First-principles data

DFT (r2SCAN) predicts that LaAuAs (space group P3m1) has a ΔE_f of -1.12 eV per atom. r2SCAN with HSE06 band edges predicts that a Pb vacancy in PbTi3O7 (space group P2_1/m) (at the chemical potential limit most favorable to the defect) has a formation energy with the Fermi level at midgap of 0.85 eV. r2SCAN+rVV10 predicts that Pt2Bi3Sb (space group P2_1) has a rigidity modulus of 42.3 GPa, a tensile modulus of 112 GPa, a Poisson ratio (ν) of 0.32, a theoretical density of 12.7 g cm⁻³, an inverse volume compressibility of 103 GPa and a universal anisotropy index A^U of 0.46. DFT (r2SCAN) gives Mo8Mn (space group I4/mmm) an average spin moment m_s per Mn site including the moments it induces of 2.88 μ_B. r2SCAN+SOC gives a neutral As-on-Ga antisite (site 3 of 4) in Ga2Al2N3As (space group Cm) (cell size N_atoms = 32) a N(E) within ~0.4 eV of E_F of 0.052 states/eV per atom. DFT (r2SCAN) predicts that a Mn3Hf electrode on amorphous hafnium oxide (remark: a learned potential made the glass; this method failed a lab check: effective work function on HfO₂) has an effective metal work function of 3.634 eV. DFT (r2SCAN) predicts that La2CoAgGa (space group P2_1/m) has an average Bader charge of La of 1.27 e, an average Bader charge of Co of -0.85 e, an average Bader charge of Ag of -1.11 e and an average Bader charge of Ga of -0.59 e. optB88-vdW predicts that beta-CrPO4 (space group Cmcm) (spins ferromagnetic) has a net magnetic moment μ of 0.50 Bohr magnetons per atom. hybrid DFT (HSE06) predicts that CsK5S6 (space group Amm2) has a calculated E_g of 2.58 eV. DFT (r2SCAN) predicts that Ag5TeO6 (space group C2/m) has a product of resistivity and electron mean free path along the least favourable axis of 443 ×10⁻¹⁶ Ω m². DFT (r2SCAN) predicts that Y5Rh2O12 (space group C2/m) (at a pressure of 8 GPa) has a lattice constant a of 12.12 angstrom, a lattice parameter b of 5.785 angstrom, a cell parameter along the c axis of 7.098 angstrom, a theoretical density of 5.885 g cm⁻³, a mean distance to the closest neighbouring atom of 2.090 angstrom and a smallest first-neighbour distance of yttrium of 2.249 angstrom. In the lab, BaCu2O2 (I41/amd) shows a volume of 16.48 Å³/atom (diffraction). HSEsol predicts that BaCu2O2 (space group I4_1/amd) has an atomic volume of 16.0 Å^3/atom. r2SCAN with HSE06 band edges gives Si-site C in SiB3 (silicon triboride) (space group Imma) (8i site at (0.23, 0.25, 0.56), under the growth conditions most favorable for the defect) an energy of formation for net charge 0 with the electron chemical potential at the VBM of 2.44 eV, an energy of formation for net charge -1 with the electron chemical potential at the VBM of 4.13 eV and an energy of formation for net charge -2 with the electron chemical potential at the VBM of 6.48 eV. hybrid DFT (HSE06) gives Ge-site Ni in Cu2ZnGeTe4 (space group I-42m) (substituted fraction x = 1/4) a calculated HOMO-LUMO gap of 0.000 eV. r2SCAN+rVV10 predicts that ZnIn2Te3Se (space group P1) has a slope of E_g versus pressure of 43.4 meV/GPa, a calculated volumetric deformation potential of the energy gap of -1.41 eV, a calculated rate of change of the minimum vertical gap with the natural logarithm of volume of -1.41 eV and an inverse volume compressibility of 32.5 GPa. DFT (r2SCAN) gives orthorhombic zirconium ruthenium phosphide an abs(C_Q) for Ru of 46.5 MHz, a highest Ru NQR frequency of 13.9 MHz, a principal component of the electric field gradient at the phosphorus site of 0.77 ×10²¹ V/m² and an asymmetry parameter of the electric field gradient at P of 0.49. r2SCAN+U gives Ra2MnCmO6 (space group Fm-3m) a total magnetic moment of 9 μB per formula unit, a magnetization of 0.71 T and a degree of spin polarisation at the Fermi energy of 100 %. r2SCAN with HSE06 band edges gives Si-site Be in alpha-silicon nitride (Wyckoff position 6c at (0.09, 0.83, 0.29), growth conditions giving the defect its lowest formation energy) (remark: further charges may be stable) an energy of formation for net charge 0 with the electron chemical potential at the VBM of 4.40 eV, an energy of formation for net charge -1 with the electron chemical potential at the VBM of 5.38 eV and an energy of formation for net charge -2 with the electron chemical potential at the VBM of 7.23 eV. DFT-PBEsol predicts that Ba2ZrHfO6 (space group P4/mmm) has a C33 of 338.3 GPa, a C44 of 89.80 GPa, a Poisson's ratio (Hill) of 0.245, a longitudinal sound speed in the polycrystalline material of 6.452 km/s, an isotropic aggregate V_S of 3.748 km/s and an elastic Debye temperature θ_D of 508.4 K. DFT (r2SCAN) gives La2Ni3ZnP4 (space group P-4m2) an imaginary part of the interband dielectric function at 3 eV of 14 and an imaginary part of the interband dielectric function at 5 eV of 12. DFT (r2SCAN) gives Sr7Ge3N2 (space group Cmmm) an average interband ε₂ between 800 and 2500 nm of 6.0. DFT-PBEsol predicts that the (11-20) surface of ScPo (scandium polonide) (space group P6_3/mmc) has a workfunction of 3.36 eV. In the lab, Pt on TiO2 shows a Schottky barrier for electrons of 0.73 eV (8 nm thin film, I-V). r2SCAN+rVV10 with HSE06 band edges gives platinum(111) on top of titanium dioxide (101) (anatase structure) a Schottky barrier height for electrons of 0.59 eV. r2SCAN+U gives LuY7Mo8F48 (space group R-3) a ΔE_f of -3.59 eV per atom. DFT (r2SCAN) predicts that TlYBeF6 (space group P2_1/m) has a ΔE_hull of 0.0 meV/atom, a cohesive energy E_c of 5.32 eV per atom, a theoretical density of 5.56 g cm⁻³ and a DFT+SOC formation energy of -3.605 eV per atom. r2SCAN+rVV10 with HSE06 band edges predicts that a bilayer with MoSSe on top of indium monoselenide has a conduction band offset ΔE_c (positive if lower in InSe) of 0.407 eV. HSE03 predicts that a (110) thin film of K2NaZnF6 (thickness ~9 Å, Cl replacing the outermost F atoms) has a N(E) within ~0.2 eV of E_F of 0.102 states/eV per atom. PBEsol+DMFT gives TiWMn (space group I4mm) a max. long-lived d moment (PM state) of 0.051 μ_B, a largest instantaneous d-shell magnetic moment of 1.846 μ_B and an effective mass enhancement of 1.156. HSE06 with spin–orbit coupling gives conduction electrons in CaIn2 (space group P6_3/mmc) a thermopower S with 1e+18 carriers/cm³ at 900 K of -33 μV K⁻¹, a thermopower S with 1e+19 carriers/cm³ at 900 K of -34 μV K⁻¹, a thermopower S with 1e+20 carriers/cm³ at 900 K of -37 μV K⁻¹ and a thermopower S with 1e+21 carriers/cm³ at 900 K of -49 μV K⁻¹. DFT (r2SCAN) predicts that BaPd4Al8 (space group I4/mmm) has a Ba 5p orbital occupancy per atom of 5.9, a centroid of the occupied Ba 5p PDOS (E_F = 0) of -13.04 eV, a Pd 4d orbital occupancy per atom of 9.3, a centroid of the occupied Pd 4d PDOS (E_F = 0) of -3.88 eV, an Al 3p orbital occupancy per atom of 2.2 and a centroid of the occupied Al 3p PDOS (E_F = 0) of -3.59 eV. DFT-PBEsol predicts that ZrPd2Ag (space group I4/mmm) has an electrical resistivity at 300 K of 9.8 μΩ-cm. DFT (r2SCAN) gives CaSnTeO6 (space group P-31c) an average Bader charge of Ca of 1.69 e, an average Bader charge of Sn of 2.57 e, an average Bader charge of Te of 3.42 e and an average Bader charge of O of -1.28 e.